DFT results

compound & space group & system & theory & E$_{f}$ [eV atom⁻¹] & measured \\
\hline
Sn$_{3}$ZnLi$_{2}$Ti$_{6}$ & C2/m, no. 12 & - & PBEsol & -0.2 & - \\
FeScF6 & R-3 & - & PBEsol & -3.0 & - \\
WLa$_{2}$BaO$_{7}$ & P2$_{1}$/c, no. 14 & - & r2SCAN & -3.3 & - \\
Nb$_{2}$FeO$_{7}$ & P$\bar{1}$, no. 2 & - & r2SCAN+U+rVV10 & -2.5 & - \\
Mn$_{4}$SrO$_{8}$ & R$\bar{3}$m, no. 166 & - & r2SCAN+U & -2.1 & - \\
Ba$_{2}$Si$_{5}$N$_{8}$ & Pmn2$_{1}$, no. 31 & - & r2SCAN & -1.4 & - \\
Sn2(PO4)Cl & Ama2 & - & r2SCAN & -1.8 & - \\
InCuAgMg & F$\bar{4}$3m, no. 216 & - & RPA@r2SCAN & -0.1 & - \\
TlCs$_{2}$I$_{3}$ & Immm, no. 71 & - & r2SCAN+rVV10 & -1.4 & - \\
NbTaMg$_{2}$Ca$_{2}$N$_{6}$ & P1, no. 1 & superlattice with a 2 + 2 repeat & HSE06 & -1.2 & - \\
eta-AuSn4 & Ccce & - & PBE+D3 & -0.1 & AuSn4 (Aea2): formation enthalpy -39.5 kJ/mol (solution calorimetry) \\
β-AlNaO$_{2}$ & - & - & r2SCAN & -2.8 & formation enthalpy -1136 kJ/mol (298 K) \\